Simulation summary

Compound, Space group, System, Method, Remark, Result, experimental value
P63/mmc TiSe(10-10) on Pm-3m ScPt3(110), -, -, r²SCAN+rVV10, -, work of separation 2.66 J/m²; shortest distance across 2.41 Å; contact potential -0.875 eV, -
K2ZnF4, I4/mmm, electrons, HSE06 + spin-orbit coupling, -, highest power factor over relaxation time (300 K) 3.0 ×10¹⁰ W/(m K² s); highest power factor over relaxation time (600 K) 8.5 ×10¹⁰ W/(m K² s); highest power factor over relaxation time (900 K) 15 ×10¹⁰ W/(m K² s), -
"V₅Si₃/Si(110), with segregated Ti", -, -, r²SCAN with HSE06 band edges, this method failed its lab check, electron barrier 0.40 eV; hole barrier 0.72 eV, -
Cu₂ZnSnS₄(001)/La₃TaO₇(100) interface, -, -, r²SCAN+rVV10, -, work of separation 1.75 J/m²; shortest distance across 2.02 Å; interface dipole 2.97 eV, -
Si, P21/m, -, DFT-r2SCAN, -, elastic constant (C46) 11.9 GPa, -
Cs2CdZnF6, Fm-3m, -, DFT-r2SCAN, -, field gradient Vzz (Cs) 0.00 ×10²¹ V/m²; field gradient Vzz (Cd) 0.00 ×10²¹ V/m²; field gradient Vzz (Zn) 0.00 ×10²¹ V/m²; field gradient Vzz (F) 10.0 ×10²¹ V/m²; field gradient's asymmetry (F) 0.00, -
MgRuO₄, P2₁/c, -, DFT-r2SCAN, -, elastic constant (C44) 130 GPa; elastic constant (C55) 88.0 GPa; elastic constant (C66) 130 GPa; elastic constant (C15) 18.0 GPa; elastic constant (C25) -41.1 GPa; elastic constant (C35) -0.9 GPa, -
BaMn2Sb2, I4/mmm, -, BEEF-vdW, -, lattice constant a 4.437 Å; lattice constant c 14.396 Å, "a = 4.418, c = 14.4 Å (powder, Guinier X-ray diffraction)"
Y₆PTe₃S₂, C2/m, -, r²SCAN+rVV10, -, states at the Fermi level 0.30 per eV per atom, -
Zn2GeSiN4, I-4, C on N's site, r²SCAN with HSE06 band edges, -, zero phonon line (electron capture at charge 0) 2.19 eV; relaxation energy (electron capture at charge 0) 0.54 eV; mean phonon energy (electron capture at charge 0) 71 meV; lower bound on the Huang Rhys factor (electron capture at charge 0) 7.6; classical barrier to nonradiative capture (electron capture at charge 0) 1.27 eV; emission peak if radiative (electron capture at charge 0) 1.65 eV, -
BaSrCuZn, R3m, -, r²SCAN+rVV10, -, energy above hull 20 meV/atom; cohesive energy 2.60 eV/atom; density 4.26 g/cm³, -
CrP₂, C2/m, -, r²SCAN + spin-orbit coupling, "The undoped crystal's own electrons and holes change the coefficient by 10 μV/K or more up to 10²¹ per cm³ at 300 K, up to 10²¹ at 600 K and up to 10²¹ at 900 K, and the second set's often at heavier doping and lower temperature too. Those values hang on the overlap, and on giving electrons and holes the same relaxation time. r2SCAN can close a real gap. HSE06 gives these bands no gap", "undoped conductivity over relaxation time (best conducting, 300 K) 190 ×10¹⁸ per Ω m s; undoped conductivity over relaxation time (best conducting, 600 K) 190 ×10¹⁸ per Ω m s; undoped conductivity over relaxation time (best conducting, 900 K) 190 ×10¹⁸ per Ω m s; undoped conductivity over relaxation time (second, 300 K) 61 ×10¹⁸ per Ω m s; undoped conductivity over relaxation time (second, 600 K) 60 ×10¹⁸ per Ω m s; undoped conductivity over relaxation time (second, 900 K) 60 ×10¹⁸ per Ω m s", -
CaHfO3, R-3c, -, PET-MAD-S 1.6 (machine-learned potential), -, volume 13 Å³/atom, -
CoNiAs, P-62m, -, PBEsol+DMFT, -, largest lasting moment of a d shell in the paramagnet 0.276 μB; largest instantaneous moment of a d shell 1.433 μB; mass enhancement of the quasiparticles 1.543, -
ScTiMo₄, F-43m, -, DFT-PBEsol, -, lowest optical phonon at the zone centre (negative if imaginary) 165.1 cm⁻¹; electron-phonon coupling constant λ 0.374; electrons' mean free path at 300 K 6.511 nm, -
Cs2RuBr5Cl, I4mm, -, r²SCAN+rVV10, -, "electrons per atom (filled shells, Cl 3p) 5.4; band centre from the valence band top (filled shells, Cl 3p) -3.01 eV", -